DFT results

Q: What does r²SCAN+U+rVV10 give for FeGa2O4 [I41/amd, tetragonal]?
A: The mean atomic volume is 10 Å³ per atom.

Q: What does DFT (PBEsol) give for MgAgSb [F-43m]?
A: The mean atomic volume is 23 Å³ per atom.
Experimentally, MgAgSb (I-4c2) has a volume of 22.27 Å³/atom (diffraction).